With PBE, we obtain for LiH (Fm-3m) (at 10 GPa) a computed smallest direct gap of 2.804 eV.
Calculations on rock salt barium monoselenide with GW (G0W0@PBEsol) yield a computed smallest direct gap of 3.395 eV. In experiments on it, the smallest direct gap is 3.66 eV (NaCl type, single crystal, 2 K, direct gap at X point).
With PBE0, we obtain for diamond (carbon) (+0.8% biaxial strain in the (001) plane) a computed smallest direct gap of 7.533 eV. Experimentally, unstrained C (Fd-3m) has a smallest direct gap of 7.3 eV (ultraviolet reflectance with Kramers-Kronig analysis).
With HSE06, we obtain for the (100) surface plane of ordered Ge0.5Si0.5O2 (#113) (8.7 Å film) a computed smallest direct gap of 4.684 eV.
With rSCAN, we obtain for B3 zinc monoxide (+1.5% biaxial strain in the (111) plane) a computed smallest direct gap of 1.080 eV. In the lab, unstrained ZnO (zinc blende, F-43m) shows a band gap of 3.27 eV.
Calculations on a sheet of Ba3ICl5 with PBE yield a computed smallest direct gap of 5.019 eV.
With LDA, we obtain for Mg2 S1 Te2 Zn1 (#156) (on the lattice of Cd2ZnSTe2) a computed smallest direct gap of 0.297 eV.
With PW91, we obtain for CdZnSe2 (P3m1) (at 2 GPa) a computed smallest direct gap of 0.828 eV. In experiments on CdZnSe2 (alloy, F-43m) at ambient pressure, the band gap is 2.1 eV (experimental value quoted from Adachi's 2009 compilation).
Calculations on a sheet of SbGaSe2S (two layers, parallel, Se over S) with HSEsol yield a computed smallest direct gap of 1.533 eV.
With HSE06@PBE, we obtain for GaAlN2 (P3m1) a computed smallest direct gap of 4.092 eV.
Calculations on zinc blende boron monoarsenide (+0.75% biaxial strain in the (001) plane) with HSE06 yield a computed smallest direct gap of 4.039 eV. In the lab, unstrained BAs (zinc blende, F-43m) shows a smallest direct gap of 4.12 eV (300 K, spectroscopic ellipsometry).
With HSE06@PBE, we obtain for ZrGeO4 (Cmmm) (on the lattice of ZrSiO4) a computed smallest direct gap of 3.525 eV.
With r2SCAN, we obtain for a freestanding sheet of ordered GaSe0.5S0.5 (-1% biaxial strain in its plane) a computed smallest direct gap of 2.977 eV.
Calculations on InAl3N4 (P3m1) with HSE06 yield a computed smallest direct gap of 2.470 eV.
Calculations on NaCl-type strontium monosulfide (+1.5% biaxial strain in the (111) plane) with LDA yield a computed smallest direct gap of 2.606 eV. In experiments on unstrained SrS (NaCl type, Fm-3m), the smallest direct gap is 4.83 eV (single crystal, 2 K, direct gap at X point).
With PBEsol, we obtain for Cd2BeSeTe2 (I-4m2) a computed smallest direct gap of 0.917 eV.
Calculations on As1 B2 Sb1 (#115) (-2.25% biaxial strain in the (001) plane) with GW (G0W0@PBEsol) yield a computed smallest direct gap of 1.462 eV.
With WC, we obtain for vacancy-ordered double perovskite rubidium hexabromotellurate(IV) (#225) a computed smallest direct gap of 2.144 eV.
Calculations on calcium carbodiimide (#166) (-0.75% biaxial strain in the (0001) plane) with PBEsol yield a computed smallest direct gap of 4.206 eV.
With LDA, we obtain for the (100) surface plane of α-cristobalite-like carbon dioxide (9.9 Å film) a computed smallest direct gap of 4.363 eV.
Calculations on cubic cadmium(II) selenide (#216) with LDA yield a computed smallest direct gap of 0.272 eV. In experiments on it, the band gap is 1.7 eV (zincblende, 300 K).
Calculations on alpha-quartz SiO2 (P3121) (+2.4% biaxial strain in the (0001) plane, other dimensions held) with HSE06@PBE yield a computed smallest direct gap of 7.850 eV. In the lab, unstrained SiO2 (P42/mnm) shows an optical gap of 8.75 eV (single crystal, 290 K, optical absorption threshold).
Calculations on Cu2 Mg1 Te2 (#115) with LDA (remark: doubtful: the gap is so narrow that the bands may be crossed or inverted) yield a computed smallest direct gap of 0.080 eV.
Calculations on potassium hydride (#225) with HSE06@PBE yield a computed smallest direct gap of 4.485 eV.